Be1 Cd2 Te3 [No. 36] by DFT (r2SCAN) => ΔEf -0.52 eV/atom
half-Heusler HfCoSb [No. 216] by optB86b-vdW => lattice constant a 6.025 angstrom [lab value: a = 6.038 Å]
Ga1 S5 Y7 [No. 63] by DFT (r2SCAN) => Y 4d orbital occupancy per atom 2.1, Ga 4s orbital occupancy per atom 1.2, occupied Ga 4s band center relative to the Fermi level -6.18 eV, Ga 4p orbital occupancy per atom 2.6, occupied Ga 4p band center relative to the Fermi level -1.64 eV, S 3p orbital occupancy per atom 4.6
Cu as an interstitial at the interface of In0.5Ga0.5As on InP(001), 1.43×10¹⁴ per cm² by DFT (r2SCAN) => bulk-to-interface segregation energy ΔE_seg (InP bulk reference) -0.03 eV, bulk-to-interface segregation energy ΔE_seg (In₀.₅Ga₀.₅As bulk reference) 0.01 eV, ΔE for solute transfer (bulk InP → bulk In₀.₅Ga₀.₅As) -0.04 eV
LiMgCrF6 [P-31c] by r2SCAN+U => magnitude of e²qQ/h at the Mg site 0.079 MHz, highest-frequency Mg NQR line 0.024 MHz, chromium electric field gradient (Vzz) 0.36 ×10²¹ V/m², EFG asymmetry parameter η at the Cr site 0.00, magnitude of e²qQ/h at the Cr site 1.30 MHz, highest-frequency Cr NQR line 0.648 MHz
Ba4Pb2Zn4B14O31 [P1] by DFT (r2SCAN) => bulk modulus of elasticity 53.2 GPa
Ba1 Ni1 O6 Te1 [No. 149] by r2SCAN+U => specific heat capacity at constant volume cV (T = 298 K) 0.389 J g⁻¹ K⁻¹
monoclinic ZrO2 [P21/c], Si on Zr's site next to Ta on Zr's site by hybrid DFT (HSE06) (remark: some electrons of Si_Zr–Ta_Zr(-2) may be the host's own; shallow levels aren't counted) => minimum stable charge -2 e
Au6 Y1 Zn6 [No. 191] by DFT (r2SCAN) => computed Eg^SOC 0.00 eV
Bi3 La4 Se1 [No. 13] by r2SCAN+rVV10 => shear modulus μ 32 GPa, E-modulus 82 GPa
Sc3VO7 [C2221] by GW (G0W0@r2SCAN) => computed min. direct gap 3.21 eV, spectral weight of the quasiparticle peak at the VBM 0.73, Z factor at the conduction band edge 0.71
Al3 Cu1 Ni2 [No. 123] by DFT (r2SCAN) => computed energy gap 0.00 eV
Mg2GeSe4 [Pnma] by HSE06+D3 => computed min. direct gap 2.53 eV [lab value: band gap = 2.02 eV (orthorhombic, single crystal)]
Cs7 Li1 Pb8 [No. 15] by hybrid DFT (HSE06) => computed min. direct gap 1.01 eV, computed Eg^SOC 0.88 eV
Ga7 In6 [No. 166] by DFT (r2SCAN) => electronic density of states at the Fermi level N(EF) 0.41 per eV per atom
YbC6 [P63/mmc] by DFT (r2SCAN) => R at λ = 450 nm 54 %, R at λ = 550 nm 63 %, R at λ = 633 nm 71 %, R at λ = 650 nm 72 %
Al1 Li1 N2 Sr1 [No. 14] by an estimate of Ce³⁺'s light (r2SCAN+U ΔSCF and a learned potential's force constants) => estimated ΔE_Stokes(Ce³⁺) 0.30 eV, estimated FWHM of each of the two Ce³⁺ emission bands at 300 K 227 meV
Bi3 O2 S3 [No. 139], (001)-plane biaxial strain: +1.6% by PET-OMat-S+D3(BJ) (machine-learned potential) => cell volume per atom 20.8 Å³ per atom [lab value: unstrained Bi3 O2 S3 (I4/mmm): volume = 20.31 Å³/atom (diffraction)]
Ca2 Pd3 Sn4 [No. 64] by DFT (r2SCAN) => computed energy gap 0.00 eV
Hg2CdTe2S [Cmc21] by HSE06+SOC => thermoelectric power of the undoped crystal at 300 K -684 μV K⁻¹, thermoelectric power of the undoped crystal at 600 K -343 μV K⁻¹, thermoelectric power of the undoped crystal at 900 K -233 μV K⁻¹
amorphous 31.6Ta₂O₅-34.2WO₃-22.4GeO₂-11.8TiO₂ (mol%) by r2SCAN+rVV10 (remark: a learned potential made the glass; the cells have voids) => high-frequency relative permittivity (ε∞) 3.85, total static dielectric constant 15.9
F6 Pt1 Sr1 [No. 148] by r2SCAN0 => net magnetization 0.00 μB/atom
lanthanum disilicate [No. 12], Eu_La by r2SCAN with HSE06 band edges => number of unpaired electrons (q = +1) 5, number of unpaired electrons (q = 0) 6, number of unpaired electrons (q = -1) 7
Ca2 Ge4 Mn1 Ni3 [No. 115] by DFT (r2SCAN) => ρλ product along the least favorable axis 36.2 ×10⁻¹⁶ Ω m²
Cu1 Pd3 Si2 Sr2 [No. 156] by DFT (r2SCAN) => electronic density of states at the Fermi level N(EF) 0.46 per eV per atom
Pt3 Se4 Te2 [No. 146], As_Te (site 2 of 2), 1 of 8 replaced by DFT (LDA) (remark: doubtful: it includes the strain energy of another functional's geometry) => substitution energy E_sub 0.04 eV
Sr3CaO4 [Cmmm] by DFT (r2SCAN) => C11 182 GPa, C12 51.1 GPa, C13 61.9 GPa, C22 191 GPa, C23 52.6 GPa, C33 179 GPa
Ag4 Ga2 In2 Mg3 [No. 164] by DFT (r2SCAN) => width of the photon-energy range with hyperbolic dispersion 0.00 eV, avg. Im ε_inter for λ from 800 to 2500 nm 48
Ge3 Rh1 Sc2 [No. 8] by DFT (r2SCAN) => interband part of Im ε(ω) at a photon energy of 3 eV 16, interband part of Im ε(ω) at a photon energy of 5 eV 9.7
La2 Mg1 O6 Ru1 [No. 148], for T = 300 K by DFT (r2SCAN) => frequency at 50% cumulative lattice thermal conductivity 67 cm⁻¹, frequency at 90% cumulative lattice thermal conductivity 410 cm⁻¹
C₆H₄BO₂Cl [No. 15] by r2SCAN+rVV10 => VB1–VB2 splitting 0.70 eV
Sb1 Te2 Y3 [No. 71] by r2SCAN+rVV10 => N(EF) including spin-orbit coupling 0.47 per eV per atom